TaV6Mo2 [C2/m] by r²SCAN -> bulk modulus 197 GPa
Mg3BiSb5 [I212121] by r²SCAN+rVV10 -> bulk modulus 33 GPa
LaSc2 [R-3m, no. 166] by r²SCAN -> bulk modulus 40 GPa
Ti2VAu [P4_2/mmc, no. 131] by PET-OMat-S (machine-learned potential) -> bulk modulus 147 GPa
Co6PdPtNi [Cm, no. 8] by EAM (force field) -> bulk modulus 186 GPa
BaYMn2O5 [P4/mmm, no. 123] by r²SCAN+U -> bulk modulus 137 GPa
Ca2N [R-3m] by AM05, Reuss's bound, as under hydrostatic pressure -> bulk modulus 33 GPa [expt.: bulk modulus 45 GPa (synchrotron powder XRD in a diamond-anvil cell at room temperature)]
Cs2B12I12 [R-3, no. 148] by r²SCAN -> bulk modulus 7 GPa
vanadium oxydifluoride [Cc, no. 9] by r²SCAN+U -> bulk modulus 27 GPa
Mn5Si3O12 [Ia-3d] by HSEsol -> bulk modulus 161 GPa [expt.: bulk modulus 151.6 GPa (garnet, single crystal, K0' = 6.4, high-pressure X-ray diffraction)]
Pd3PtIn4 [Im-3m, no. 229] by r²SCAN -> bulk modulus 141 GPa
Ag2InGaTe4 [I-4] by r²SCAN -> bulk modulus 44 GPa